Computed values

In experiments on EuIrGe3 (I4mm), the bulk modulus is 101.4 GPa (powder, synchrotron XRD in neon). Calculations on EuIrGe3 (I4mm) with r2SCAN meta-GGA yield a logarithmic volume derivative of the magnetic moment of 0.05 and an inverse volume compressibility of 102 GPa.
Calculations on the Bi (0001) [R-3m]/CuAlS2 (110) [I-42d] interface with r2SCAN+rVV10 yield a closest atomic contact across the interface of 2.91 Å and a potential step due to the interface dipole of -0.859 eV.
With r2SCAN meta-GGA, we obtain for ZnAu4Ag5 (P-1) a number of electrons in occupied 4d states per Ag atom of 9.9, a DOS-weighted average of E − EF over occupied Ag 4d states of -4.78 eV, a number of electrons in occupied 5d states per Au atom of 9.8, a DOS-weighted average of E − EF over occupied Au 5d states of -4.48 eV, a number of electrons in occupied 3d states per Zn atom of 10 and a DOS-weighted average of E − EF over occupied Zn 3d states of -7.71 eV.
Calculations on Na5AlP2O8F2 (P-3) with r2SCAN meta-GGA yield a r2SCAN Eg w/o SOC of 5.56 eV.
Calculations on La4RhPt2 (C2/m) with r2SCAN meta-GGA yield an atomic volume of 29.3 Å^3/atom.
Calculations on Rb2Ti2Se5 (C2/c) with r2SCAN+rVV10 yield an avg. Bader charge (Rb) of 0.80 e, an avg. Bader charge (Ti) of 1.71 e and an avg. Bader charge (Se) of -1.00 e.
With r2SCAN+rVV10 with dielectric-dependent hybrid r2SCAN band edges, we obtain for a Ga2AsP (112) [P-4m2] [zincblende (110)]/ZnGeAs2 (110) [I-42d] junction, coincidence cell 2 (remark: not checked against measurements) a VBM of Ga2AsP relative to ZnGeAs2 of -0.33 eV and a CBM of Ga2AsP relative to ZnGeAs2 of 0.54 eV.
Calculations on UPb2Rb3S6 (C2/m) with r2SCAN+rVV10 yield a zz component of the Pb electric-field-gradient tensor in its principal axis system of -0.84 ×10²¹ V/m² and an electric field gradient asymmetry η at the lead nucleus of 0.28.
Calculations on blödite (Na2Mg(SO4)2·4H2O) with r2SCAN meta-GGA yield a 44 component of the elastic stiffness tensor in Voigt notation of 23.4 GPa, a 55 component of the elastic stiffness tensor in Voigt notation of 21.7 GPa, a 66 component of the elastic stiffness tensor in Voigt notation of 30.7 GPa, a 15 component of the elastic stiffness tensor in Voigt notation of -1.4 GPa, a 25 component of the elastic stiffness tensor in Voigt notation of -2.2 GPa and a 35 component of the elastic stiffness tensor in Voigt notation of 2.6 GPa.
Calculations on Ag2Mo2O7 (P-1) with r2SCAN meta-GGA yield a shear elastic modulus of 18 GPa and a Young's modulus of 47 GPa.
With HSE06+SOC, we obtain for p-type carriers in S4I2O15 (P1) (remark: The holes are so heavy that they may hop rather than move in bands, which the calculation assumes) a thermoelectric power (TEP) at 300 K with doping of 1e+18 per cubic centimetre of 646 uV/K, a thermoelectric power (TEP) at 300 K with doping of 1e+19 per cubic centimetre of 448 uV/K, a thermoelectric power (TEP) at 300 K with doping of 1e+20 per cubic centimetre of 254 uV/K and a thermoelectric power (TEP) at 300 K with doping of 1e+21 per cubic centimetre of 81 uV/K.
With r2SCAN meta-GGA, we obtain for Ru3As2 (P-3m1) an atomic volume of 15.3 Å^3/atom.
Calculations on V4CrCo (P4/mmm) with r2SCAN meta-GGA (remark: metallic, and in good metals electrons carry most of the heat) yield a B/G of 2.42, a compressional wave velocity of 6.13 km s⁻¹, a S-wave velocity VS of 3.17 km s⁻¹, an average elastic wave velocity vm of 3.55 km s⁻¹, a ΘD of 454 K and a κ_min of 1.3 W/(m K).
Calculations on the AcH2 (110) [Fm-3m]/ZrC (100) [Fm-3m] interface with r2SCAN+rVV10 yield a W_sep of 1.20 J m-2, a closest atomic contact across the interface of 2.76 Å and an interfacial contact potential of -2.33 eV.
Calculations on Ga4AgPt3La2 (P-4m2) with r2SCAN meta-GGA yield a heat of formation of -0.93 eV per atom.
Calculations on BaAl4Se7 (Pc) with r2SCAN and r2SCAN+rVV10 (remark: signs depend on the cell's orientation) yield an electronic part of the linear electro-optic coefficient r33 of -1.59 pm/V, an electronic part of the linear electro-optic coefficient r53 of -0.50 pm/V, an electronic part of the linear electro-optic coefficient r13 of 0.80 pm/V, an electronic part of the linear electro-optic coefficient r42 of 0.90 pm/V, an electronic part of the linear electro-optic coefficient r51 of 0.82 pm/V and an electronic part of the linear electro-optic coefficient r23 of 0.90 pm/V.
With r2SCAN meta-GGA, we obtain for Y2Zn5Ga (Cmcm) a 11 component of the elastic stiffness tensor in Voigt notation of 155 GPa, a 12 component of the elastic stiffness tensor in Voigt notation of 41.1 GPa, a 13 component of the elastic stiffness tensor in Voigt notation of 54.9 GPa, a 22 component of the elastic stiffness tensor in Voigt notation of 160 GPa, a 23 component of the elastic stiffness tensor in Voigt notation of 47.1 GPa and a 33 component of the elastic stiffness tensor in Voigt notation of 155 GPa.
Calculations on Ba3P14 (P21/c) with r2SCAN meta-GGA yield a 46 component of the elastic stiffness tensor in Voigt notation of 2.6 GPa.
Calculations on TiYN2 (R-3m) with r2SCAN meta-GGA yield an atomic volume of 11.7 Å^3/atom.
Calculations on VPbAsO6 (P312) with HSE06 hybrid DFT yield a calculated min. direct gap of 1.617 eV and a directionally averaged hole effective mass (harmonic mean) of 0.594 m_e.
Calculations on Pd6MnMg (P4/mmm) with r2SCAN meta-GGA yield a maximum integrated spin magnetization within an atomic sphere of 4.16 Bohr magnetons.
Calculations on Al6Zr10O (P-31m) with r2SCAN meta-GGA yield an absolute value of the nuclear quadrupole coupling constant of oxygen of 0.401 MHz and a highest-frequency O NQR line of 0.120 MHz.
Calculations on GaCo2Fe8 (C2/m) with r2SCAN meta-GGA yield a heat of formation of -0.09 eV per atom.
In the lab, In2Mn2O7 (Fd-3m) shows a Curie temperature of 120 K (pyrochlore). With HSE06 fit to orders, Monte Carlo, we obtain for pyrochlore In2Mn2O7 (transition: Curie) a Curie temperature from HSE06 energy mapping of 121 K.
Calculations on Ta3Ti4HfN8 (R-3m) with r2SCAN meta-GGA yield an atomic volume of 10.2 Å^3/atom.
Calculations on Tm2O2Se (P-3m1) with r2SCAN meta-GGA yield an atomic volume of 16.3 Å^3/atom.
With r2SCAN meta-GGA, we obtain for AlGaAg2S4 (I-4) (at 300 K) a phononic part of the thermal conductivity of 0.92 W/(m K), a κ_lat without phonon-isotope scattering of 0.93 W/(m K), a lattice thermal conductivity κL for 100 nm grains of 0.74 W/(m K), a thermal diffusivity of the lattice of 0.53 mm²/s, an isochoric volumetric heat capacity of 1.73 MJ/(m³ K) and a heat-capacity-weighted anharmonic phonon linewidth as a percentage of frequency of 3.8.
Calculations on Al4InSb5 (Imm2) with the RPA on the bulk modulus (on r2SCAN's orbitals) yield a B0 (RPA) of 54.7 GPa.
With r2SCAN+rVV10 shifted to the HSE06 gap, we obtain for SrTeCl6 (R-3) a refractive index n (λ → ∞) of 2.06, an ε∞ of 4.26, a refractive index at a wavelength of 589 nm of 2.18, an optical birefringence (λ → ∞) of 0.016, a birefringence Δn at 589 nm of 0.018 and an Abbe number of 12.
With DFT (PBEsol), we obtain for MgGeP2 (magnesium germanium phosphide) (I-42d) a heat of formation of -0.29 eV per atom.
With MS2, we obtain for CaIn3 (Pm-3m) a magnetization M of 0.00 Bohr magnetons per atom.
Calculations on MgRb2H4 (Pnma) with r2SCAN meta-GGA yield a distance between the nearest magnesium and hydrogen atoms of 1.83 Å and a distance between the nearest rubidium and hydrogen atoms of 2.81 Å.